Within DFT-PBEsol, InLi3 (space group I4/mmm) is found to have a B0 of 26 GPa.

Within r2SCAN+U, AgCrP2O8 (space group P-1) is found to have a Fermi-level DOS projected onto Ag 4d orbitals (per eV per Ag atom) of 0.065, a Fermi-level DOS projected onto Cr 3d orbitals (per eV per Cr atom) of 0.16, a Fermi-level DOS projected onto P 3p orbitals (per eV per P atom) of 0.002 and a Fermi-level DOS projected onto O 2p orbitals (per eV per O atom) of 0.037.

Within DFT-r2SCAN, AlIr2Sr2Si (space group P4mm) (under biaxial strain of -4.5% in the (001) plane, other dimensions fixed) is found to have an average nearest-neighbor distance of 2.632 angstrom, a shortest center-to-vertex distance in the Ir coordination polyhedron of 2.350 angstrom and a longest Ir–X distance (X = first-shell neighbor) of 2.440 angstrom.

Within DFT-r2SCAN, GaCa6Ge2 (space group Immm) is found to have a net spin moment of 0.2 μB/atom.

Mn3IBr7 (space group Cm) was studied in r2SCAN+U+rVV10, where its saturation magnetic polarisation Js equals 0.48 T and its spin polarisation at the Fermi level equals 100 %.

P6222 NbGe2(10-10)/Pnma Cr3C(001) was studied in r2SCAN+rVV10, where its ideal work of separation (W_sep) equals 4.61 J/m2, its minimum interfacial distance equals 2.37 angstrom and its contact potential difference Φ(NbGe2) − Φ(Cr3C) equals -0.56 eV.

Within rev-vdW-DF2, La4SiGeBr4 (space group P2/m) is found to have a V/N of 33 A^3/atom.

The carbon interstitial in 9R-BaSiO3 was studied in the study of a defect (r2SCAN, against HSE06's band edges), where its energy of formation of the defect with the Fermi energy at the gap centre, in the growth limit that favours it equals 4.39 eV.

Electrons in the conduction band of Li3BS3 (space group Pnma) was studied in r2SCAN + spin-orbit coupling, where its Seebeck coefficient at 600 K and a carrier concentration of 1e+18 cm⁻³ equals -711 uV/K, its Seebeck coefficient at 600 K and a carrier concentration of 1e+19 cm⁻³ equals -513 uV/K, its Seebeck coefficient at 600 K and a carrier concentration of 1e+20 cm⁻³ equals -316 uV/K and its Seebeck coefficient at 600 K and a carrier concentration of 1e+21 cm⁻³ equals -131 uV/K.

Within DFT-r2SCAN, Aurivillius-phase W2Bi2O9 (space group Pbcn) is found to have a V/N of 14 A^3/atom. When W2Bi2O9 (Pbcn) is measured, the volume is 13.41 Å³/atom (298 K, diffraction).

Ru4Sr5O15 (space group P-3c1) was studied in DFT-r2SCAN, where its hydrostatic pressure coefficient of the energy gap equals -23.6 meV/GPa, its computed dE_g/d ln V equals 3.08 eV, its computed hydrostatic deformation potential of the lowest direct gap (dE/d ln V) equals 3.08 eV, its volume dependence of the magnetic moment, ∂ln m/∂ln V equals 0.49 and its modulus of hydrostatic compression equals 130 GPa.

Zr2Zn3Cs2S8 (space group P-1) was studied in DFT-PBEsol, where its lowest ω_opt(Γ) (< 0 if imaginary) equals 19.19 cm-1, its ε∞ (isotropic average) equals 5.813 and its static refractive index n(0) averaged over directions equals 2.411.